Calculated properties

r²SCAN+rVV10 run on MnVSe4 in P2/m finished: plasma frequency = 2.25 eV, rms Fermi velocity = 3.32 ×10⁵ m/s, resistivity times mean free path = 35.4 ×10⁻¹⁶ Ω m², lowest plasma frequency = 1.79 eV, highest plasma frequency = 2.53 eV, resistivity times mean free path along best axis = 27.9 ×10⁻¹⁶ Ω m²
HSE06 + SOC run on Ti3Sn2O10 in Cmm2, hole carriers finished: highest power factor over relaxation time (300 K) = 4.4 ×10¹⁰ W/(m K² s), highest power factor over relaxation time (600 K) = 11 ×10¹⁰ W/(m K² s), highest power factor over relaxation time (900 K) = 18 ×10¹⁰ W/(m K² s)
r²SCAN+rVV10 run on Ba3Bi6MgSe13 in P21/m finished: energy above hull = 0.0 meV/atom, cohesive energy = 3.64 eV/atom, density = 6.73 g/cm³, formation energy with spin-orbit coupling = -1.013 eV/atom
r²SCAN+rVV10 run on Pm-3m ScPd3(110) on C2/m MgV2O6(001) finished: shortest distance across = 1.99 Å, interface dipole = -0.87 eV
LDA (VWN) run on VInF3 in Pm-3m finished: largest spin moment on one atom = 2.341 μB
r²SCAN+rVV10 run on TlPbPO4 in P21/m finished: hole mass (at 12° from c) = 1.5 m_e, hole mass (along b) = 1.6 m_e, hole mass (at 12° from the normal to the bc plane) = 2.7 m_e
r²SCAN + SOC run on Ti2Ni9Ru in P4/mmm finished: orbital moments (spins along c, Ti) = -0.003 μB, orbital moments (spins along a, Ti) = -0.002 μB
BLYP run on KCu3S2 in C2/m (remark: it relaxed far from the starting structure) finished: volume = 20.6 Å³/atom; vs experiment: volume 18.23 Å³/atom (diffraction)
r²SCAN+rVV10 run on B13O6S9 in P321 finished: net moment = 0.00 μB/atom
r²SCAN+U run on Ba2MoF8 in C2/m finished: site moments (Mo) = 1.08 μB
r²SCAN+rVV10 run on AgW6Te6 in C2/m finished: states at the Fermi level per eV per atom of its element (Ag 4d) = 0.086, states at the Fermi level per eV per atom of its element (W 5d) = 0.19, states at the Fermi level per eV per atom of its element (Te 5s) = 0.003, states at the Fermi level per eV per atom of its element (Te 5p) = 0.31
DFT-HSE06 run on orthorhombic SiSe2 in Ibam, As atom occupying a Si lattice site (As_Si) finished: zero phonon line (hole capture at charge -1) = 1.55 eV, relaxation energy (hole capture at charge -1) = 0.45 eV, mean phonon energy (hole capture at charge -1) = 24 meV, classical barrier to nonradiative capture (hole capture at charge -1) = 0.68 eV, emission peak if radiative (hole capture at charge -1) = 1.10 eV, emission width at 300 K (hole capture at charge -1) = 0.37 eV
r²SCAN+rVV10 run on KNb2Cl11 in P-1 finished: gap slope with pressure = -62.1 meV/GPa, theoretical gap slope with log volume = 0.80 eV, theoretical least direct gap slope with log volume = 0.80 eV, hydrostatic bulk modulus = 12.9 GPa
DFT-PBEsol run on ZrTi2SiO8 in Cmmm finished: lowest optical phonon at the zone centre (negative if imaginary) = -81.46 cm⁻¹
r²SCAN+U run on NiSeO2 in P1 finished: Curie Weiss temperature = -249 K
DFT-r2SCAN run on ZnInGa2 in P21/m (remark: elastically unstable) finished: elastic constant (C44) = 10.1 GPa, elastic constant (C55) = 5.9 GPa, elastic constant (C66) = 7.6 GPa, elastic constant (C15) = 2.0 GPa, elastic constant (C25) = -0.2 GPa, elastic constant (C35) = 1.8 GPa
r²SCAN+rVV10 with HSE06 band edges run on Zr3Sn2Se8 in C2/m, Sb on Sn's site, in the growth that favours it most finished: formation energy with Fermi level at valence band top (charge +1) = -0.03 eV, formation energy with Fermi level at valence band top (charge 0) = 0.85 eV
r²SCAN + SOC run on Ag2BeSiTe4 in I-4, holes finished: highest power factor over relaxation time (300 K) = 6.8 ×10¹⁰ W/(m K² s), highest power factor over relaxation time (600 K) = 23 ×10¹⁰ W/(m K² s), highest power factor over relaxation time (900 K) = 38 ×10¹⁰ W/(m K² s)
DFT-r2SCAN run on VIrSi in Pnma finished: states at the Fermi level = 0.066 per eV per atom
DFT-HSE06 run on AuAlO2 in Pna21 finished: theoretical smallest direct gap = 2.133 eV
DFT-r2SCAN run on LiBiCuO3 in P-1 finished: electron density of states mass = 9.4 m_e, effective density of conduction states at 300 K = 7.2e+20 per cm³, distance to the next conduction band of its spin = 0.00 eV, hole mass = 1.1 m_e, hole density of states mass = 5.5 m_e, effective density of valence states at 300 K = 3.2e+20 per cm³
HSE06 + SOC run on Rb3Sc(OH)6 in R-3c, electron carriers finished: Seebeck coefficient at 900 K (doping 1e+18 per cm³) = -551 μV/K, Seebeck coefficient at 900 K (doping 1e+19 per cm³) = -354 μV/K, Seebeck coefficient at 900 K (doping 1e+20 per cm³) = -170 μV/K
DFT-PBEsol run on ZnMg2S2Se in C2 finished: density = 3.845 g/cm³, mean distance to the nearest neighbour = 2.467 Å, lattice constant a = 6.292 Å, lattice constant b = 3.899 Å, lattice constant c = 9.090 Å, β of the conventional cell = 95.23 °
DFT-HSE06 run on Mg2Sc2Ag3Zn in P-4m2 finished: density of states within about 0.2 eV of the Fermi level = 0.534 states/eV per atom